DFT (r2SCAN) gives Mn3Rh4Si (I4/mmm) a states at the Fermi level per eV per atom of its element (Mn 3d) of 0.52, a states at the Fermi level per eV per atom of its element (Rh 4d) of 0.54 and a states at the Fermi level per eV per atom of its element (Si 3p) of 0.10.

DFT (r2SCAN) gives Cu2Al6O17B4 (#8) (evaluated at temperature T = 600 K) a median free path (heat carriers) of 1.8 nm, a median speed (heat carriers) of 3.7 km/s and a median lifetime (heat carriers) of 0.70 ps.

MACE-MPA-0 (machine-learned potential) gives AlNi5 (#59) a bulk modulus of 180 GPa.

r²SCAN+rVV10 gives PdBa2Cl6 (#14) a mean Bader basin volume (Ba) of 25.9 Å³, a mean Bader basin volume (Pd) of 17.9 Å³ and a mean Bader basin volume (Cl) of 29.9 Å³.

r²SCAN+SOC predicts that Ba2SrCaTe4 (P2/m) has a undoped Seebeck coefficient (900 K) of -272 μV/K.

DFT (r2SCAN) gives ordered YGe0.75Si0.25 (#25) an elastic constant (C44) of 57.4 GPa, an elastic constant (C55) of 42.9 GPa and an elastic constant (C66) of 99.2 GPa.

hybrid DFT (HSE06) predicts that DyLiRb2Br6 (#225) has an electronic permittivity of 3.05, a refractive index of 1.75, a birefringence of 0.000, a reflectance below the gap of 0.074 and an electronic polarisability of 30.9 Å³ per formula unit.

DFT (r2SCAN) gives HgP2 (#33) a density of 6.31 g/cm³ and a cohesive energy of 2.43 eV/atom.

r²SCAN+rVV10 with HSE06 band edges gives a film of Ti3Ge(100) (I-4) on InBr(010) (Cmcm) (remark: this method failed a lab check: a barrier's change between two metals on one substrate) an electron barrier of 0.74 eV and a hole barrier of 0.57 eV.

r²SCAN+rVV10 with HSE06 band edges gives Fm-3m Ag(110) on Ia-3 Sc2O3(110) (remark: this method failed a lab check: a barrier's change between two metals on one substrate) an electron barrier of 2.24 eV and a hole barrier of 3.45 eV.

DFT (r2SCAN) gives SnZnLa (#187) a volume of 26.4 Å³/atom.

DFT (r2SCAN) gives Ga2RhMgSc4 (#166) a mean Bader basin volume (Sc) of 12.3 Å³, a mean Bader basin volume (Mg) of 8.5 Å³, a mean Bader basin volume (Rh) of 28.4 Å³ and a mean Bader basin volume (Ga) of 32.7 Å³.

DFT (r2SCAN) predicts that MoNb2Ta4 (#2) has a states at Fermi level with spin-orbit coupling of 1.11 per eV per atom.

DFT (r2SCAN) gives Cr2GdNaO8 (#119) a mean Bader basin volume (Na) of 7.8 Å³, a mean Bader basin volume (Gd) of 14.1 Å³, a mean Bader basin volume (Cr) of 7.0 Å³ and a mean Bader basin volume (O) of 15.7 Å³.

DFT (LDA) predicts that Li2Ba6Zn (Fmmm) has a shear modulus of 9 GPa and a Young's modulus of 21 GPa.

DFT (r2SCAN) gives CuIrHf2 (#11) an interband ε2 (3 eV) of 14 and an interband ε2 (5 eV) of 11.

DFT (r2SCAN) gives BiZn2Sc5 (#140) an electrons outside the atoms per formula unit of 0.29.

r²SCAN+D4 gives ordered Hg0.4Zn0.6S (#160) a volume of 21.7 Å³/atom.

DFT (r2SCAN) gives Ni2PuSi2 (#139) a resistivity times mean free path along worst axis of 15.8 ×10⁻¹⁶ Ω m².

DFT (r2SCAN) gives CuAgSr2F8 (#2) a site moments (Ag) of 0.58 μB and a site moments (Cu) of -0.76 μB.

DFT (LDA) gives a neutral missing Ca atom in Sn2In3CoCa3 (#189) (supercell of 27 atoms) a density of states within about 0.4 eV of the Fermi level of 0.589 states/eV per atom.

SevenNet-0 (machine-learned potential) predicts that CuYBC (#129) has a volume of 12.7 Å³/atom.

r²SCAN with HSE06's shift predicts that amorphous Sb33Ge14Te53 (remark: a learned potential made the glass) has a refractive index at 1550 nm of 5.132.

DFT (r2SCAN) predicts that MnPS3 (#162) has a Neel temperature of 122 K, a mean field temperature of 214 K, a Curie Weiss temperature of -252 K, a magnon bandwidth of 22 meV, a fastest magnon speed of 12 km/s and a slowest magnon speed of 2.1 km/s. When MnPS3 (C2/m) is measured, the Néel temperature is 82 K (31P NMR), the Curie-Weiss temperature is -217 K and the highest magnon energy is 11.55 meV (at 1.8 K, by inelastic neutron scattering, on a single crystal).